Calculated properties

According to DFT-r2SCAN, monoclinic Ba2GeSe4 [P2_1/m] has a thermal expansion contribution to the band gap temperature coefficient at 300 K of 0.16 meV/K, a lattice expansion contribution to the zero-point renormalization of the band gap of -3 meV and an implicit (lattice dilation) shift of Eg at 300 K from its static-lattice value of 6 meV. At the DFT-r2SCAN level, orthorhombic SmRhGe [Pnma] shows an electron-phonon coupling parameter λep of 0.55, a partial λ of the lowest three phonon branches relative to λ_tot of 27 %, a superconducting transition temperature neglecting 4f magnetic moments of 1.3 K, a superconducting transition temperature from an anisotropic calculation without 4f moments of 1.4 K, a McMillan superconducting critical temperature in the absence of 4f moments of 1.5 K and a Tc (Allen-Dynes, no 4f moments) of 1.5 K. In the lab, ZnO (P63mc) shows a band gap of 3.2 eV (bulk). At the DD-RSH-CAM with spin-orbit coupling level, ZnO (on the r2SCAN structure) shows a computed direct band gap of 3.92 eV. At the r2SCAN+rVV10 level, Cu2WS4/PtSe2 bilayer shows a binding energy per unit area of 13.6 meV Å⁻², a van der Waals gap of 3.28 angstrom and an interfacial dipole of 0.0159 eV. According to r2SCAN+rVV10, RbIn2NpI6 [R3] has a minimum Np–I interatomic distance of 3.10 angstrom, a minimum In–I interatomic distance of 3.39 angstrom and a minimum Rb–I interatomic distance of 3.55 angstrom. At the DFT-r2SCAN level, a neutral B vacancy (VB) in tetragonal YB2C2 [P4/mbm] (40-atom cell) shows an average outward displacement of the defect's nearest neighbors of 0.095 angstrom and a displacement d_max of the most displaced host atom of 0.222 angstrom. According to r2SCAN and PBEsol+U, AgCrTiS4 [Cm] has a max. longitudinal piezo coefficient e of 1.27 C/m2, an absolute hydrostatic piezoelectric constant dh of 4.6 pC/N, a max. coupling kt² of 1.7 %, a maximum e31,f of a clamped film of 2.20 C/m2 and a highest figure of merit for piezoelectric energy harvesting of 5.2 GPa. At the DFT-r2SCAN level, the (110) surface of MgZr3N [Pm-3m] (ending in half a plane of Zr over MgZrN) shows a surface energy per unit area of 2.05 J/m^2. At the DFT-HSE06 level, monoclinic SnF4 [P2_1/c] shows a computed band gap of 5.90 eV. According to DFT-r2SCAN, NbNiRuIr [Pmmm] has a volume-normalized absorption cross section of a small nanosphere in water (400–700 nm) of 6.7 μm²/μm³ and a volume-normalized absorption cross section of a small nanosphere in water (700–1350 nm) of 2.8 μm²/μm³. In experiments on unstrained TiGe2 (Fddd), the volume is 15.97 Å³/atom (diffraction). According to DFT-PBEsol, C54 TiGe2 [Fddd] (+0.5% biaxial strain in the (010) plane) has a mean atomic volume of 15.6 Å³/atom. At the r2SCAN+U+rVV10 level, monoclinic RbKMnCl4 [P2_1/m] shows a magnetic moment of 0.00 μB/atom. At the DFT-r2SCAN level, tetragonal Mg8PtIn5 [I-4m2] shows an E_form of -0.21 eV atom⁻¹. According to r2SCAN+rVV10, tetragonal Sr2EuAsCl3 [P4/mmm] has an electron effective mass in the ab plane of 0.62 mₑ and an electron effective mass along [001] of 0.28 mₑ. At the EV93 level, trigonal GaAl3As3Sb [P3m1] shows a computed band gap of 0.54 eV. According to DFT-r2SCAN, trigonal Zr2Rh3Au [P-3m1] has an absorptive part ε2 of the interband dielectric function averaged from 800 to 2500 nm of 34. When the interface of Ge with ZnSe is measured, the valence band offset is 1.4 eV (in size, average value, amorphous and crystalline Ge, photoemission) and the conduction band offset is 0.51 eV (ZnSe's edge is the higher, average of several measurements, amorphous and crystalline Ge, photoemission). At the DFT-HSE06 level, a ZnSe(110)/Ge(110) junction, lattice match 2 (remark: this method missed its lab check) shows a valence band lineup (film measured from the substrate) of -1.58 eV and a conduction band lineup (film measured from the substrate) of 0.05 eV. According to DFT-r2SCAN, orthorhombic CaLu2O4 [Cmcm] has a Ca-site Vzz of 3.72 ×10²¹ V/m², an EFG asymmetry parameter η at the Ca site of 0.48, a size of the Ca NMR quadrupolar coupling CQ of 3.67 MHz, a highest zero-field quadrupole resonance frequency of the Ca nuclei of 0.767 MHz, a Lu-site Vzz of -13.9 ×10²¹ V/m² and an EFG asymmetry parameter η at the Lu site of 0.70. According to DFT-PBEsol, CaMgSn2O6 [Amm2] (1 + 1 superlattice) has a computed band gap of 2.19 eV. At the r2SCAN+rVV10 level, triclinic Tl4Nb2S11 (010) [P-1] (S-terminated, with Tl, S, S, S, Nb and S beneath) shows a mean tensile surface stress (τ11 + τ22)/2 of 0.1 N/m. At the DFT-r2SCAN level, Sr2Cu(OH)6 [P21/c] shows a K0 of 64 GPa. At the DFT-PBEsol level, monoclinic Ba2HgO2Br2 [C2/m] (+2.4% uniaxial strain along [001]) (remark: without LO-TO splitting) shows a top zone-centre optical mode of 585 cm⁻¹. At the DFT-r2SCAN level, Fe3VSe4 [P-4] shows an average QTAIM charge of Fe of 0.75 e, an average QTAIM charge of V of 1.17 e and an average QTAIM charge of Se of -0.85 e. At the r2SCAN+rVV10 level, Cs3LaBi2O6 [P-3m1] shows a CBM effective mass of 1.80 mₑ. According to DFT-PBEsol, rhombohedral Zn3Al3Ga2 [R-3m] has a mean atomic volume of 15.8 Å³/atom. According to DFT-r2SCAN, rhombohedral La2Mn2Co15 [R-3m] has a bare plasma frequency ωpl of 3.00 eV, an RMS Fermi velocity of 3.02 ×10⁵ m/s, a ρλ of 21.8 ×10⁻¹⁶ Ω m², a lowest free-carrier plasma energy of 2.91 eV, a maximum Drude plasma frequency of 3.05 eV and a ρλ along the most favorable axis of 21.5 ×10⁻¹⁶ Ω m². At the DFT-PBEsol level, Hf5WZn2 [I4/mmm] (remark: doubtful: it relaxed to a cell whose proportions differ from the given one's by over 8%) shows a D(E) averaged from about 0.2 eV below to about 0.2 eV above EF of 1.083 states/eV per atom, a single-crystal elastic constant C11 of 207.4 GPa, a single-crystal elastic constant C12 of 80.07 GPa, a single-crystal elastic constant C13 of 115.1 GPa, a single-crystal elastic constant C33 of 123.1 GPa and a single-crystal elastic constant C44 of 72.38 GPa. According to r2SCAN with HSE06 band edges, antisite Mo on the Mg sublattice (MoMg) in beta-MgMoO4 (site 4i at 0.2 0 0.36) has a zero-phonon line (ZPL) for electron capture at q = +2 of 2.97 eV, a relaxation energy E_rel (electron capture, initial charge +2) of 0.65 eV, a ⟨ħω⟩ (e⁻ capture, initial q = +2) of 85 meV, a S (Huang–Rhys, lower bound) for e⁻ capture at q = +2 of 7.7, a classical ΔEb for nonradiative electron capture at charge +2 of 2.05 eV and an emission peak energy for radiative electron capture in charge state +2 of 2.31 eV. At the DFT-r2SCAN level, tetragonal Na5TbW4O16 [I4_1/a] shows an avg. Bader vol. (Na) of 8.9 Å³, an avg. Bader vol. (Tb) of 13.2 Å³, an avg. Bader vol. (W) of 10.7 Å³ and an avg. Bader vol. (O) of 16.6 Å³. At the DFT-PBEsol level, MgSrAu2Zn2 [P-3m1] shows a D(E) averaged from about 0.2 eV below to about 0.2 eV above EF of 0.402 states/eV per atom, a Voigt–Reuss–Hill shear modulus of 26.18 GPa, a VRH-averaged elastic modulus E of 69.34 GPa, a single-crystal elastic constant C11 of 131.8 GPa, a single-crystal elastic constant C12 of 69.54 GPa and a single-crystal elastic constant C13 of 37.60 GPa. According to DFT-r2SCAN, trigonal BaSrZn2Ge2 [P-3m1] has a K0 of 49 GPa. According to r2SCAN+U, BaDy2MnO5 [Pnma] has a one-dimensional r.m.s. amplitude of vibration of barium atoms at 298 K of 0.091 angstrom, a one-dimensional r.m.s. amplitude of vibration of dysprosium atoms at 298 K of 0.062 angstrom, a one-dimensional r.m.s. amplitude of vibration of manganese atoms at 298 K of 0.070 angstrom and a one-dimensional r.m.s. amplitude of vibration of oxygen atoms at 298 K of 0.087 angstrom.